1. La5Sb3 [P63/mcm]: r2SCAN+rVV10 density 6.73 g/cm3, energy relative to competing phases 12 meV per atom, cohesive energy per atom 4.88 eV/atom, Fermi-level density of states 0.81 per eV per atom
2. AlInPAs [P3m1, no. 156]: PBE0 calculated minimum direct band gap 2.375 eV
3. CuRhTi4 [P4/mmm, no. 123]: r2SCAN B_0 151 GPa
4. OsNaOCl4 [C2/m, no. 12], two-dimensional crystal, 1 layer: rev-vdW-DF2 (remark: doubtful) spin polarisation near the Fermi level -16.05 %, largest local magnetic moment (spin contribution) 0.270 Bohr magnetons
5. PbHo4C3 [P63/mmc, no. 194]: r2SCAN V/N 19.4 A^3/atom
6. Ta2Zn2O7 [C2/c, no. 15]: r2SCAN EFG V_zz (Zn) -4.47 ×10²¹ V/m², Zn-site field-gradient asymmetry parameter 0.61, magnitude of the Zn quadrupole coupling constant 13.2 MHz, highest nuclear quadrupole resonance frequency of zinc 3.72 MHz, EFG V_zz (Ta) -16.0 ×10²¹ V/m², Ta-site field-gradient asymmetry parameter 0.29
7. CaGeB2O6 [C2/c, no. 15]: r2SCAN EFG V_zz (Ca) 2.65 ×10²¹ V/m², Ca-site field-gradient asymmetry parameter 0.67, magnitude of the Ca quadrupole coupling constant 2.62 MHz, highest nuclear quadrupole resonance frequency of calcium 0.534 MHz, EFG V_zz (Ge) -3.20 ×10²¹ V/m², Ge-site field-gradient asymmetry parameter 0.02
8. MnSr2Sb2(010) surface [Pnma, no. 62], outermost layer MnSr2Sb2, subsurface SrSb, from the bulk band edges: r2SCAN+rVV10 E_vac − E_CBM 3.13 eV
9. C12H8Br2O [Ccc2, no. 37]: r2SCAN+rVV10 V/N 11.8 A^3/atom [measured: volume = 12.74 Å³/atom (293 K, diffraction)]
10. zincblende Ge0.5Si0.5, cadmium-on-germanium substitution (Cd(Ge)): r2SCAN with HSE06 band edges emission linewidth at room temperature for electron capture by the 0 charge state 0.22 eV
11. orthorhombic Rb2P3(111)/hexagonal InN(11-20) heterojunction: r2SCAN+rVV10 with HSE06 band edges valence band discontinuity ΔE_v (positive if higher in Rb2P3) 1.19 eV, conduction band discontinuity ΔE_c (positive if higher in Rb2P3) 1.86 eV
12. Y2SrSi3O10 [P-1, no. 2], yttrium-on-strontium antisite (Y(Sr)), in the growth that favours it most: r2SCAN with HSE06 band edges E_f(q = +1, E_F = E_VBM) -3.91 eV, E_f(q = -1, E_F = E_VBM) 8.19 eV, E_f(q = -2, E_F = E_VBM) 14.80 eV, E_f(q = -3, E_F = E_VBM) 21.56 eV
13. A15 AuTa3 [Pm-3n, no. 223], silver-on-gold substitution (Ag(Au)), 1 in 8: PBEsol substitution energy E_sub 1.15 eV
14. AuNb7 [P4/mmm, no. 123], at 8 GPa: GFN1-xTB (tight binding) lowest q = 0 optical phonon frequency ν_opt (minus sign if imaginary) 69.17 cm⁻¹
15. Cu2CdSnSeS3 [Cm], (001) surface: r2SCAN specific surface energy 0.31 J/m^2
16. CaB2S4 [Pbcn]: r2SCAN shifted to the HSE06 gap absorption threshold for vertical transitions at α = 1 μm⁻¹ 3.12 eV, calculated offset of the absorption onset above the band gap 0.10 eV, absorption threshold for vertical transitions at α = 10 μm⁻¹ 3.57 eV, linear absorption coefficient (direct transitions, 589 nm) 0.00 per μm, theoretical maximum power conversion efficiency of a 0.5 μm thick solar cell from direct absorption 3.4 %
17. PbPF7 [P-1, no. 2]: r2SCAN+rVV10 calculated band gap 6.23 eV
18. InCuPd2 [P4/mmm, no. 123], +1% biaxial strain in the (110) plane: r2SCAN density of states N(E) averaged over approximately E_F ± 0.2 eV 0.213 states/eV per atom, strain energy E_s 2.250 meV per atom, mean in-plane stress σ_∥ (positive = tensile) 2.382 GPa
19. Sr2ZnTe2F2 [P-4m2]: r2SCAN ΔE_f -2.54 eV/atom
20. In4CaSrO8 [R3m, no. 160]: r2SCAN formation energy relative to the convex hull 104 meV per atom, cohesive energy per atom 4.73 eV/atom, density 5.78 g/cm3
21. Bi4As3 [R-3m, no. 166], lead-on-bismuth substitution (Pb(Bi)) (3-fold site), 1 in 16: HSE06 density of states N(E) averaged over approximately E_F ± 0.4 eV 0.445 states/eV per atom
22. Sn2ZrCu2S5 [C2/m, no. 12], 119Sn Mössbauer spectrum: r2SCAN isomer shift (IS) at the Sn site relative to CaSnO3 or SnO2 3.82 mm/s, quadrupolar splitting for Sn -0.24 mm/s, EFG V_zz (Sn) 2.90 ×10²¹ V/m², Sn-site field-gradient asymmetry parameter 0.27
23. rutile-type zirconia, at 6 GPa: PBEsol lowest q = 0 optical phonon frequency ν_opt (minus sign if imaginary) 73.79 cm⁻¹, average lattice thermal conductivity at room temperature 16.96 W m-1 K-1, κ_ph(300 K) perpendicular to the c axis 15.12 W m-1 K-1, κ_L,c(300 K) 20.64 W m-1 K-1, Tr(κ_L)/3 at room temperature with zero isotopic mass variance 17.16 W m-1 K-1 [measured: ZrO2 (cubic, Fm-3m) at ambient pressure: thermal conductivity = 2 W/(m K) (ceramic); ZrO2 (phase not stated) at ambient pressure: thermal conductivity = 2.09 W/(m K) (ceramic, 293 K, 3-10% porosity), thermal conductivity = 2 W/(m K) (ceramic, stabilised)]
24. AgTi2 [I4/mmm, no. 139], +1.5% uniaxial strain along [100]: EAM (force field) strain energy E_s 1.139 meV per atom, applied uniaxial stress (σ > 0 for tension) 1.216 GPa
25. ZrCuRbS3 [Cmcm, no. 63]: RPBE lattice parameter a 3.829 Å, lattice constant b 15.378 Å, cell length c 9.954 Å [measured: a = 3.76 Å (single crystal, 293 K, single-crystal X-ray diffraction, on the paper's own axes)]
26. RaPb2As2 [R-3m]: r2SCAN+rVV10 energy per unit area required to peel a layer from the bulk 29.9 meV Å⁻², layer exfoliation energy (ΔE_exf) 101 meV per atom, ionisation energy of the monolayer 3.98 eV, monolayer electron affinity χ 3.13 eV
27. BaZnCm2O5 [I4/mcm, no. 140]: r2SCAN V/N 14.4 A^3/atom
28. Ti3Se [Cmcm]: r2SCAN nearest-neighbour Ti–Se distance 2.57 Å
29. Ga4NbO8 [C2/m]: r2SCAN EFG V_zz (Nb) -6.79 ×10²¹ V/m², Nb-site field-gradient asymmetry parameter 0.33, magnitude of the Nb quadrupole coupling constant 52.5 MHz, highest nuclear quadrupole resonance frequency of niobium 8.68 MHz
30. In4Pd2Ba3 [C2/m, no. 12]: r2SCAN elastic constant C11 61.7 GPa, elastic constant C12 30.6 GPa, elastic constant C13 25.6 GPa, elastic constant C22 75.7 GPa, elastic constant C23 28.9 GPa, elastic constant C33 45.3 GPa
31. Ca3Co2O6 [C2/c]: r2SCAN+U elastic constant C44 69.9 GPa, elastic constant C55 104 GPa, elastic constant C66 60.5 GPa, elastic constant C15 31.9 GPa, elastic constant C25 -16.1 GPa, elastic constant C35 -2.2 GPa
32. GaAuMg [Pnma, no. 62]: r2SCAN unscreened free-carrier plasma energy ħω_p 5.84 eV, smallest principal value of unscreened ħω_p 5.60 eV, lowest plasmon energy ħω_pl 12.38 eV, negative of the ratio of the real to the imaginary part of the permittivity at 633 nm 0.63, percentage of solar radiation absorbed by an opaque slab 29 %, visible light transmission (VLT) through a 10 nm film 24 %